Calculated properties

KTiS2 (No. 160) / DFT-r2SCAN / net spin moment 0.25 μ_B/atom
HfSeH2 (No. 31), [100] axis strained uniaxially by -2% / DFT-r2SCAN / lowest optical phonon frequency at Γ (imaginary shown as negative) 96.96 cm-1
PbFe(SeO4)2 (No. 12) / r2SCAN+U / m_e*[010] 0.44 m_e / m_e* at 3° from the ab-plane normal 0.66 m_e / m_e* at 3° from a 0.94 m_e
InS (R3m), F on S's site, site 3a at 0 0 0.29 / r2SCAN+rVV10 with HSE06 band edges (remark: further charges may be stable) / charge-state transition level (-/+) referenced to the VBM 1.21 eV / charge-state transition level (-/+) under the CBM 0.44 eV
Cs2PbCrBr6 (I4/mmm) / DFT-HSE06 / maximum magnitude of the atomic-sphere moment μ(Cr) 3.54 μ_B
SrTcF6 (No. 148) / DFT-r2SCAN / V_zz(Sr) 2.90 ×10²¹ V/m² / EFG asymmetry parameter η at the Sr site 0.00 / unsigned quadrupole coupling constant (QCC) of Sr 21.4 MHz / highest nuclear quadrupole resonance frequency of strontium 3.57 MHz / V_zz(Tc) -3.57 ×10²¹ V/m² / EFG asymmetry parameter η at the Tc site 0.00
Ca3Mn2O7 (No. 36) / DFT-HSE06 / theoretical bandgap 2.67 eV; vs experimental value: band gap = 1.29 eV (polycrystal, 295 K, diffuse reflectance)
RbLiTeCl6 (No. 149) / HISS / average electron effective mass 1.59 m_e
C10H8N2Se (No. 2) / r2SCAN+rVV10 / E_form 0.08 eV per atom
Ba2ZnF6 (No. 14) / r2SCAN with spin–orbit coupling / E_g (r2SCAN+SOC) 6.16 eV
Mg32Si15Sb (Im-3m) / r2SCANh / V/N 21.4 Å3/atom
Ba3Ti2O7 (Fmm2), C on O's site, site 16e at 0.24 0.09 0.27 / DFT-HSE06 / charge-state transition level (2-/-) referenced to the VBM 2.76 eV / charge-state transition level (2-/-) under the CBM 1.11 eV
TiFe5Si2 (112) (No. 123) / DFT-r2SCAN / electron work function 4.49 eV
C12H9ClN2O2Ru (No. 2) / r2SCAN+rVV10 shifted to the HSE06 gap / refractive index at 38° from [001] at a wavelength of 589 nm 1.66 / refractive index n at 28° from [010] (λ = 589 nm) 2.07 / refractive index at 589 nm in a direction 30° from the a axis 2.19
CuIn2SeS3 (P1) / DFT-r2SCAN / V_zz(Cu) -6.14 ×10²¹ V/m² / EFG asymmetry parameter η at the Cu site 0.80 / unsigned quadrupole coupling constant (QCC) of Cu 32.7 MHz / highest nuclear quadrupole resonance frequency of copper 18.0 MHz / V_zz(Se) -13.4 ×10²¹ V/m² / EFG asymmetry parameter η at the Se site 0.29
Tl3NbBr2F6 (No. 164) / DFT-r2SCAN / V/N 22.7 Å3/atom